Computed values

At the CAM-B3LYP level, AgAcOSe (space group P4/nmm, tetragonal) (remark: without LO-TO splitting) shows a highest Γ-point phonon frequency of 436 cm⁻¹.

According to r2SCAN, Cd₂Na₃SbO₆ (space group C2/m, monoclinic) (remark: without LO-TO splitting) has a highest Γ-point phonon frequency of 583 cm⁻¹.

At the r2SCAN level, CaBa₂F₆ (space group Immm, orthorhombic) (remark: without LO-TO splitting) shows a highest Γ-point phonon frequency of 336 cm⁻¹.

At the PBEsol level, ZnAgAl (space group P6̄m2, hexagonal) (remark: without LO-TO splitting) shows a highest Γ-point phonon frequency of 186 cm⁻¹.

According to PBEsol, ScKO₂ (space group P6₃/mmc, hexagonal) (remark: without LO-TO splitting) has a highest Γ-point phonon frequency of 596 cm⁻¹.

At the LDA level, rocksalt silver fluoride (remark: without LO-TO splitting) shows a highest Γ-point phonon frequency of 211 cm⁻¹. In experiments on it, the zone-centre TO phonon is 5.1 THz (NaCl structure).

At the HSE06 level, La₂PTe (space group R3̄m, rhombohedral) (in the unit cell of La₂AsTe) (remark: without LO-TO splitting) shows a highest Γ-point phonon frequency of 241 cm⁻¹.

According to SevenNet-0 (machine-learned potential), ordered Mg₀.₂₅Cd₀.₂₅Zn₀.₅O (space group Cmmm, orthorhombic) (strained +2.25% in shear between [010] and [001]) (remark: without LO-TO splitting) has a highest Γ-point phonon frequency of 527 cm⁻¹.

According to r²SCAN+U, BiFeSbO6 (space group P312) (remark: without LO-TO splitting) has a highest Γ-point phonon frequency of 638 cm⁻¹.

According to PET-OMat-S (machine-learned potential), SnCdPb₃S₅ (space group R3m, rhombohedral) (remark: without LO-TO splitting) has a highest Γ-point phonon frequency of 240 cm⁻¹.

At the PBEsol level, NbLuMg₂O₆ (space group R3, rhombohedral) (remark: without LO-TO splitting) shows a highest Γ-point phonon frequency of 739 cm⁻¹.

At the r2SCAN level, WNaKO₂F₄ (space group P4/nmm, tetragonal) (remark: has imaginary modes; without LO-TO splitting) shows a highest Γ-point phonon frequency of 943 cm⁻¹. As measured, WNaKO2F4 (alloy, P4/nmm) has a highest zone-centre phonon of 991 cm⁻¹ (ATR infrared spectroscopy).

According to PET-OMat-S (machine-learned potential), AlZr₃C (space group Pm3̄m, cubic) (remark: without LO-TO splitting) has a highest Γ-point phonon frequency of 594 cm⁻¹.

According to r2SCAN, WCaBa₂N₄ (space group Fddd, orthorhombic) (remark: without LO-TO splitting) has a highest Γ-point phonon frequency of 910 cm⁻¹.

According to r2SCAN, NbN (space group I41md) (remark: without LO-TO splitting) has a highest Γ-point phonon frequency of 585 cm⁻¹.

At the PBEsol level, PbHgCu₂S₄ (space group I4̄2m, tetragonal) (ε_biax = +2% in the (001) plane) (remark: without LO-TO splitting) shows a highest Γ-point phonon frequency of 291 cm⁻¹.

According to HSE06+D3(BJ), C23H11F5O2S2 (space group P-1) (at 1.5 GPa) (remark: doubtful: the cell isn't fully relaxed; without LO-TO splitting) has a highest Γ-point phonon frequency of 3309 cm⁻¹.

According to PET-MAD-S 1.6 (machine-learned potential), MgCd2ZnSe4 (space group P-42m) (remark: without LO-TO splitting) has a highest Γ-point phonon frequency of 286 cm⁻¹.

At the r2SCAN level, diamond-cubic germanium (space group Fd3̄m, cubic) (remark: without LO-TO splitting) shows a highest Γ-point phonon frequency of 297 cm⁻¹. When Ge (Fd-3m) is measured, the highest zone-centre phonon is 301 cm⁻¹ (diamond type, Raman scattering).

According to r²SCAN+U, VAl₂ZnO₆ (space group C2/c, monoclinic) (remark: without LO-TO splitting) has a highest Γ-point phonon frequency of 924 cm⁻¹.

According to PBEsol, Ti₂Ge₅C₇ (space group R3m, rhombohedral) (ε_biax = +1.2% in the (0001) plane) (remark: without LO-TO splitting) has a highest Γ-point phonon frequency of 754 cm⁻¹.

At the optPBE-vdW level, InSbS₄ (space group P2/m, monoclinic) (uniaxial strain ∥ [010]: -1%) (remark: without LO-TO splitting) shows a highest Γ-point phonon frequency of 325 cm⁻¹.

According to r2SCAN, ordered Mg₀.₅Cd₀.₅HOCl (space group P3m1, trigonal) (remark: without LO-TO splitting) has a highest Γ-point phonon frequency of 3740 cm⁻¹.

At the r²SCAN+U level, SrNi2Sn2O7 (space group I4/mmm) (remark: without LO-TO splitting) shows a highest Γ-point phonon frequency of 808 cm⁻¹.